First-principles data

Calculations on Zr3TaSe8 (No. 166) with r2SCAN+rVV10 yield a Drude plasma frequency of 2.47 eV, a square root of the mean-square Fermi velocity of 4.09 ×10⁵ m/s, a ρ0λ product of 35.0 ×10⁻¹⁶ Ω m², a ħω_p,min of 1.34 eV, a max. plasma freq. of 2.87 eV and a ρλ product along the best axis of 26.6 ×10⁻¹⁶ Ω m².

Calculations on Cu2MgSnTe4 (No. 31) with r2SCAN+rVV10 yield a NN Cu–Te separation of 2.56 Å, a NN Mg–Te separation of 2.78 Å and a NN Sn–Te separation of 2.79 Å.

Calculations on free holes in Zn2TiO4 (No. 74) with r2SCAN + spin-orbit coupling yield a largest ratio of power factor to scattering time at room temperature of 6.0 ×10¹⁰ W/(m K² s), a largest ratio of power factor to scattering time at 600 K of 22 ×10¹⁰ W/(m K² s) and a largest ratio of power factor to scattering time at 900 K of 36 ×10¹⁰ W/(m K² s).

Calculations on Ca2La2MgTi3O12 (No. 1) with HSE06 yield a calculated minimum direct band gap of 3.81 eV and a calculated electronic band gap Eg with SOC included of 3.80 eV.

Calculations on CrO3 (Pnma) with r2SCAN+rVV10 yield a calculated energy gap of 1.57 eV. In experiments on CrO3 (Ama2), the optical gap is 2.0 eV.

Calculations on AgFeV2O7 (P-1) with r2SCAN+U yield a crystallographic density Dx of 4.42 g/cm3 and an energy above the convex hull of competing phases of -3 meV/atom.

Calculations on TiZrVTe6 (No. 8) with LDA yield a near-Fermi-level density of states (DOS, window half-width ≈ 0.2 eV) of 0.710 states/eV per atom, a spin polarization ratio near the Fermi energy of 50.13 % and a largest local spin magnetic moment μ_spin of 1.240 μ_B.

Calculations on NbCoMo4 (Cmm2) (+2.4% biaxial strain in the (001) plane) with PET-MAD-S 1.6 (machine-learned potential) yield a cell volume per atom of 15.6 Å3/atom.

With r2SCAN+rVV10, we obtain for TiTeSe (No. 11) a density of states at the Fermi energy of 0.28 per eV per atom.

Calculations on YFeSi (No. 129) with mBEEF yield a near-Fermi-level density of states (DOS, window half-width ≈ 0.2 eV) of 0.713 states/eV per atom.

With HSE06, we obtain for LiNbOsPb (F-43m) a calculated Eg (direct) of 1.818 eV.

With PBEsol+SOC, we obtain for Cr2NiZn (P4/mmm) a calculated energy gap of 0.00 eV.

With PBEsol, we obtain for Zn2Ge2P3Sb (No. 5) a lowest zone-center optical phonon frequency (negative if imaginary) of 73.72 1/cm.

With r2SCAN+U shifted to the HSE06 gap, we obtain for CsKMoF6 (No. 163) an ordinary refractive index at 589 nm of 1.46 and a refractive index at 589 nm for light polarized along c of 1.45.

With r2SCAN+rVV10, we obtain for Na4NpO5 (No. 87) a cell volume per atom of 12.6 Å3/atom. In experiments on it, the volume is 13.10 Å³/atom (298 K, diffraction).

With HSE06 + spin-orbit coupling, we obtain for holes in Be2SeS (P-4m2) a S at carrier concentration 1e+18 cm⁻³ and T = 300 K of 448 μV/K, a S at carrier concentration 1e+19 cm⁻³ and T = 300 K of 265 μV/K, a S at carrier concentration 1e+20 cm⁻³ and T = 300 K of 133 μV/K and a S at carrier concentration 1e+21 cm⁻³ and T = 300 K of 48 μV/K.

With r2SCAN+U, we obtain for Rb2PuI2Br4 (No. 12) a Rb 4p orbital occupancy per atom of 6.0, an occupied Rb 4p band centre relative to the VBM of -9.67 eV, a Pu 6d orbital occupancy per atom of 2.4, a Pu 5f orbital occupancy per atom of 4.9, an occupied Pu 5f band centre relative to the VBM of -1.82 eV and an I 5p orbital occupancy per atom of 5.3.

Calculations on Ge2As2Te5 (No. 164) with LDA yield a lowest zone-center optical phonon frequency (negative if imaginary) of -49.74 1/cm.

With r2SCAN+rVV10, we obtain for 4H-PbI2 (P63mc) a calculated energy gap of 2.59 eV. In the lab, PbI2 (P63mc) shows a band gap of 2.46 eV (nanostructure, 6 nm, band-edge photoluminescence peak wavelength).

Calculations on IrAlO4 (No. 47) (Pmmm ordering, 50% unlike pairs) with MACE-MPA-0 (machine-learned potential) yield a ΔEf of -1.75 eV/atom.

With r2SCAN+rVV10, we obtain for Rb3Nd2BiSe6 (No. 12) (remark: 4f levels left out) an energy above the convex hull of 0.0 meV/atom and a crystallographic density Dx of 5.31 g/cm3.

With r2SCAN, we obtain for NpNbO4 (No. 15) a cell volume per atom of 13.3 Å3/atom.

Calculations on BaLaThCuAu2Bi4 (Cc) with r2SCAN+rVV10 yield a net magnetic moment μ of 0.00 Bohr magnetons per atom.

Calculations on Sn2PtS3Se3 (No. 8) ((001) plane strained biaxially by +2%) with r2SCAN+rVV10 yield an energy relative to the unstrained structure of 8.748 meV/atom and an average in-plane stress (tensile positive) of 2.956 GPa.

With r2SCAN, we obtain for TiFePtGa (F-43m) an unscreened free-electron (Drude) plasma energy of 3.12 eV, an energy of the lowest plasmon mode of 15.53 eV, a solar absorptance of an opaque sample of 47 %, a luminous transmittance T_lum for a 10 nm thin film of 22 % and an average interband contribution to Im(ε) in the 800–2500 nm range of 30.

With PBEsol, we obtain for the (110) face of Y2RuNi (No. 123) (film thickness 11.9 Å) a mean nearest-neighbor separation of 2.802 Å, a separation of the film's two opposite outermost atomic planes of 9.600 Å and a shortest interatomic distance of 2.709 Å.

With HSE06, we obtain for anti-CdI2-type Ti2O a calculated energy gap of 0.00 eV.

Calculations on Sm2USe5 (No. 62) with HSE06 (remark: 4f levels left out) yield a calculated minimum direct band gap of 1.44 eV.

Calculations on SrIn2As2 (No. 194) with HSE06 yield a calculated energy gap of 0.28 eV.

With r2SCAN + spin-orbit coupling, we obtain for BaCa2As2 (No. 164) an undoped Seebeck coefficient at 900 K in the density-of-states scattering model of -973 μV/K.

Calculations on F-43m ZnTe(110) on P42/nmc HfO2(100) with r2SCAN+rVV10 yield a work of separation of 0.62 J/m2, a minimum interfacial distance of 1.96 Å and an interfacial dipole of 1.09 eV.

Calculations on Ba2OsO6 (No. 164) with PBEsol yield a lowest zone-center optical phonon frequency (negative if imaginary) of 92.31 1/cm, an average high-frequency dielectric constant of 6.324 and a zero-frequency electronic refractive index (directional average) of 2.515.